Computed values

| Crystal | Space group | System | Method | Result |
|---|---|---|---|---|
| titanium indium nitride Ti3InN | Pm-3m | -2.4% (111) biaxial strain | PET-OMat-S+D3(BJ) (machine-learned potential) | strain energy 10.99 meV atom⁻¹; mean in-plane stress (negative in compression) -5.348 GPa |
| potassium palladium hydride K2PdH4 | I4/mmm | - | r2SCAN | second-order elastic constant C11 27.1 GPa; second-order elastic constant C12 9.7 GPa; second-order elastic constant C13 10.2 GPa; second-order elastic constant C33 33.4 GPa; second-order elastic constant C44 7.7 GPa; second-order elastic constant C66 7.8 GPa |
| indium aluminum antimonide In3AlSb4 | I-42m | C replacing Sb | HSE06 | (0/-) charge transition level above the VBM 0.02 eV; (0/-) charge transition level below the CBM 0.81 eV |
| LuZnBe(PO4)F4 | I-4m2 | - | a hybrid's calculation of manganese's light (HSE06 ΔSCF on r2SCAN+U's structure, scaled to measurement) | Mn²⁺ photoluminescence (PL) energy 2.49 eV |
| intermetallic TaV2Co5 | I4/mmm | (100) slab, slab thickness = 3.6 Å | HSE06 | E_vac − EF 4.3 eV |
| CrPSe | P213 | - | r2SCAN | volume 18 Å³/atom |
| BaNi2(AsO4)2 | R-3 | T/K = 600 | r2SCAN+U | median group velocity of heat-carrying phonons along the direction of highest thermal conductivity 2.1 km s⁻¹; median τ of heat-carrying phonons along the κ_max direction 2.5 ps |
| manganese nickel antimonide MnNiSb6 | C2/m | - | r2SCAN | closest Ni–Sb contact distance 2.57 Å; closest Mn–Sb contact distance 2.67 Å |
| Fe6GeSi | P4/mmm | - | r2SCAN | interband part of Im ε(ω) at a photon energy of 0.5 eV 23; interband part of Im ε(ω) at a photon energy of 0.75 eV 11; interband part of Im ε(ω) at a photon energy of 1 eV 9.1; interband part of Im ε(ω) at a photon energy of 1.25 eV 15; interband part of Im ε(ω) at a photon energy of 1.5 eV 22; interband part of Im ε(ω) at a photon energy of 2 eV 19 |
| cubic NaCl(100)/tetragonal LaCuOSe(102) junction | - | - | r2SCAN+rVV10 | work per unit area to separate the interface into two free surfaces 0.636 J m-2; shortest interatomic distance across the interface 2.29 Å; interface dipole potential -0.543 eV |
| η-AuSn4 | Ccce | - | r2SCAN | ħω_p 5.5 eV; r.m.s. band velocity at the Fermi level 0.82 ×10⁶ m/s; D(EF) including both spins 0.44 per eV per atom; total e–ph coupling constant 0.84; electron–phonon transport coupling constant λtr 0.83; phonon energy at 50% of the integrated transport EPC strength λtr 6.4 meV |
| ZnBe2Se3 | Cc | Zn on Be's site, site 4a at 0.0 0.25 0.5, in the growth that favours it most | r2SCAN with HSE06 band edges | defect formation enthalpy with the Fermi energy at midgap 0.11 eV |